Benchmark for AlB2-type ZrB2

Poisson's ratio. Calculations give 0.137 with rVV10, 0.151 with PET-OMAD-S (machine-learned potential), 0.13 with r2SCAN meta-GGA, 0.146 with BLYP, 0.125 with HSE06 hybrid DFT, 0.125 with HSEsol, 0.146 with vdW-DF2, 0.136 with DFT-LDA, 0.138 with optB86b-vdW, 0.131 with r2SCAN+rVV10, 0.128 with MS2, 0.133 with DFT (PBE), 0.12 with PBE0 and 0.134 with DFT (PBEsol). In the lab it is 0.144 (AlB2 type).

Bulk modulus. Calculations give 226.5 GPa with PET-OMat-S (machine-learned potential), 262 GPa with DFT-LDA, 230 GPa with RPBE, 246 GPa with the RPA on the bulk modulus (on r2SCAN's orbitals), 250.7 GPa with DFT (PBEsol), 237 GPa with optB88-vdW, 261 GPa with HSEsol, 221 GPa with PET-OMAD-S (machine-learned potential), 243 GPa with rev-vdW-DF2, 255 GPa with revPBE+D3, 245 GPa with vdW-DF3-opt2, 239 GPa with DFT (PBE), 254 GPa with PBE0 and 242 GPa with optB86b-vdW. Experiment gives 240.1 GPa (single crystal, 300 K, rectangular parallelepiped resonance).

Lattice constant a. Calculations give 3.164 Å with r2SCAN+rVV10, 3.159 Å with PBE0, 3.159 Å with HSE06 hybrid DFT, 3.168 Å with r2SCAN meta-GGA, 3.129 Å with DFT-LDA, 3.161 Å with revTPSS, 3.171 Å with BEEF-vdW, 3.164 Å with r2SCAN-L, 3.171 Å with DFT (PBE), 3.159 Å with r2SCAN0, 3.148 Å with MS2, 3.148 Å with HSEsol, 3.155 Å with DFT (PBEsol) and 3.164 Å with r2SCANh. Experiment gives 3.169 Å (C32 (AlB2 type)), 3.167 Å (AlB2 type), 3.159 Å (polycrystal, 87.2% dense, X-ray diffraction) and 3.16 Å (AlB2 type, approximate).

Lattice thermal conductivity at 300 K. Calculations give 90 W/(m K) with r2SCAN meta-GGA. Experiment gives 57.9 W/(m K) (thermal conductivity, AlB2 type), 58 W/(m K) (thermal conductivity, hexagonal), 60 W/(m K) (thermal conductivity, AlB2 type (C32), ceramic) and 57.95 W/(m K) (thermal conductivity, 300 K).

Entropy at 300 K. Calculations give 36.42 J/(K mol ZrB2) with DFT (PBE), 34.65 J/(K mol ZrB2) with DFT-LDA, 38.22 J/(K mol ZrB2) with PET-OMAD-S (machine-learned potential), 34.92 J/(K mol ZrB2) with DFT (PBEsol) and 35.46 J/(K mol ZrB2) with r2SCAN meta-GGA. Experiment gives 35.94 J/(mol K) (standard entropy, 298.15 K, adiabatic calorimetry) and 35.9 J/(mol K) (standard entropy, 298 K).

Debye temperature. Calculations give 862.6 K with PET-OMAD-S (machine-learned potential), 910.2 K with PET-OMat-S (machine-learned potential), 964.2 K with HSE06 hybrid DFT, 940.5 K with r2SCAN meta-GGA, 946.1 K with DFT (PBEsol), 958.3 K with DFT-LDA, 936 K with r2SCAN, from the elastic constants and 928.7 K with DFT (PBE). In the lab it is 585 K (calorimetric, low temperature, acoustic modes only convention, low-temperature heat capacity) and 910 K.

Thermal expansion at 300 K. Calculations give 4.506 10⁻⁶/K with DFT-LDA, 5 10⁻⁶/K with r2SCAN meta-GGA, 6.003 10⁻⁶/K with PET-OMAD-S (machine-learned potential), 4.8 10⁻⁶/K with a learned potential, quasi-harmonic to first order, on a structure that the potential relaxed and DFT didn't, 4.656 10⁻⁶/K with DFT (PBEsol), 4.9 10⁻⁶/K with PBEsol, fully quasi-harmonic, 5.1 10⁻⁶/K with r2SCAN, fully quasi-harmonic, 4.991 10⁻⁶/K with DFT (PBE), 4.9 10⁻⁶/K with PBEsol, quasi-harmonic to first order and 5.1 10⁻⁶/K with r2SCAN, quasi-harmonic to first order. Experiment gives 5.9 10⁻⁶/K (AlB2 type (C32), ceramic), 5.69 10⁻⁶/K (298 to 773 K) and 6.9 10⁻⁶/K (ceramic, 298 to 1273 K).

Heat capacity at 300 K. Calculations give 50.22 J/(K mol ZrB2) with PET-OMAD-S (machine-learned potential), 48.6 J/(K mol ZrB2) with PBEsol, quasi-harmonic to first order, at constant pressure, with the electrons' part, if any, 48.51 J/(K mol ZrB2) with r2SCAN meta-GGA, 48.3 J/(K mol ZrB2) with a learned potential, quasi-harmonic to first order, at constant pressure, on a structure that the potential relaxed and DFT didn't, 48.9 J/(K mol ZrB2) with r2SCAN, quasi-harmonic to first order, at constant pressure, 49.05 J/(K mol ZrB2) with DFT (PBE), 48.18 J/(K mol ZrB2) with DFT (PBEsol), 48.6 J/(K mol ZrB2) with PBEsol, quasi-harmonic to first order, at constant pressure and 47.7 J/(K mol ZrB2) with DFT-LDA. In the lab it is 48.2 J/(mol K) (heat capacity, C32, 298 K), 11.53 cal/(mol K) (heat capacity, single crystal, 298.15 K) and 48.6 J/(mol K) (heat capacity, 298 K).

C44. Calculations give 217 GPa with vdW-DF2, 222.7 GPa with PET-OMAD-S (machine-learned potential), 265.7 GPa with DFT (PBEsol), 283 GPa with HSEsol, 300 GPa with HSE06+D3, 271.2 GPa with HSE06 hybrid DFT, 256.3 GPa with r2SCAN meta-GGA, 250 GPa with DFT (PBE), 275.7 GPa with DFT-LDA, 265 GPa with r2SCANh, 265 GPa with r2SCAN+D3, 257 GPa with SCAN, 277 GPa with PBE0 and 260 GPa with r2SCAN+rVV10. Experiment gives 248 GPa (hexagonal) and 247.5 GPa (single crystal, 300 K).

C33. Calculations give 422 GPa with optB88-vdW, 484 GPa with HSEsol, 419 GPa with revPBE, 373 GPa with vdW-DF2, 468.9 GPa with HSE06 hybrid DFT, 475 GPa with PBE0, 470.9 GPa with DFT-LDA, 431 GPa with DFT (PBE), 441 GPa with r2SCAN meta-GGA, 446 GPa with r2SCAN+rVV10, 453.7 GPa with DFT (PBEsol), 476 GPa with r2SCAN0, 438 GPa with MS2 and 436 GPa with rev-vdW-DF2. Experiment gives 436 GPa (single crystal, 300 K, rectangular parallelepiped resonance).